DFT results

Q: What does r2SCAN+U give for Ni(BF4)F2 (P-1, triclinic)?
A: The V/N is 12 Å³ per atom.

Task: estimate the r2SCAN meta-GGA result for MoNi6Ga (P4/mmm, tetragonal).
Answer: V/N 11 Å³ per atom

Q: What does HSE06 hybrid DFT give for Ce3SnO8 (Pm-3m)?
A: The V/N is 13 Å³ per atom.

Task: estimate the r2SCAN meta-GGA result for Sc2In3Ga2N7 (I4mm) (at 2 GPa).
Answer: V/N 11 Å³ per atom

Q: What does r2SCAN meta-GGA give for VP2O7 (P2_1/c, monoclinic)?
A: The V/N is 15 Å³ per atom.
In the lab, VP2O7 (P21) shows a volume of 12.38 Å³/atom (diffraction).

Task: estimate the r2SCAN+U result for Y2MgCrO6 (P-1, triclinic).
Answer: V/N 11 Å³ per atom

Task: estimate the r2SCAN+rVV10 result for C14H12BrF3O2 (P21).
Answer: V/N 10 Å³ per atom

Q: What does r2SCAN+U give for Fe19Si12O48 (P-1, triclinic)?
A: The V/N is 11 Å³ per atom.